Computed values

compound, space group, case, experiment, functional, result
BaCd2, Imma, -, -, PBEsol+D3(BJ), density of states N(E) averaged over approximately EF ± 0.2 eV 0.757 states/eV per atom
SrGa4O7, C2/c, -, -, r2SCAN, highest polar LO phonon frequency 854 cm⁻¹
YOS, #64, -, -, r2SCAN, electron effective mass 0.57 mₑ
Na2C2O4N8·3H2O, C2, -, -, r2SCAN, number of 1s electrons per hydrogen atom in filled states 0.4; H 1s-band center vs. VBM (occupied states) -7.44 eV
LaCuO2, #194, temperature: 300, -, r2SCAN, c-axis κ_lat at 300 K from first-principles Boltzmann transport (r²SCAN) 15.44 W/(m K); lattice heat conductivity over linear thermal expansivity (λ_lat/α) at 300 K with the r2SCAN functional 3.94 MW/m
Li2SrHfF8, #82, -, -, r2SCAN, absolute value of the nuclear quadrupole coupling constant of hafnium 149 MHz; highest Hf NQR frequency 31.9 MHz
Mg6Ag5Sn, #71, -, -, r2SCAN, Mg–Ag nearest-neighbor distance 2.83 angstrom; Mg–Sn nearest-neighbor distance 2.98 angstrom
Co4LiGaGe2, #129, superlattice with a 2 + 2 repeat, -, PBEsol, magnetic moment 0.05 μB/atom
LiYb2Cl5, #15, -, -, r2SCAN, volume 21.8 Å^3/atom
Hf3C2, #164, -, -, PBEsol, volume 14.6 Å^3/atom
ZnAs2, P21/c, -, volume = 23.29 Å³/atom (diffraction), revPBE, volume 24.8 Å^3/atom
calcium metavanadate, #12, -, -, r2SCAN0, computed widest DOS gap near the Fermi level EF 5.688 eV; computed highest occupied to lowest unoccupied eigenvalue gap 5.688 eV
Mg3Ag4Sn2, C2/m, -, -, r2SCAN, E_f -0.05 eV atom⁻¹
actinium nitride, #186, -, -, r2SCAN+rVV10, calculated density 8.12 g cm⁻³; signed distance to the hull of all other phases (positive above) 29 meV atom⁻¹; crystal binding energy relative to isolated atoms 5.64 eV atom⁻¹
Ag2S2O7, P-1, -, -, r2SCAN shifted to the HSE06 gap, n∞ 1.73; ε∞ 3.00; real part of the complex refractive index at 589 nm 1.75; optical birefringence (λ → ∞) 0.009; optical birefringence at 589 nm 0.010; V-number 60
Lu3Y13O24, #5, -, -, r2SCAN, shear modulus G 67.6 GPa; Young's modulus E 176 GPa; transverse contraction ratio 0.31; calculated density 5.82 g cm⁻³; bulk modulus under hydrostatic loading 152 GPa; Ranganathan–Ostoja-Starzewski anisotropy index 0.11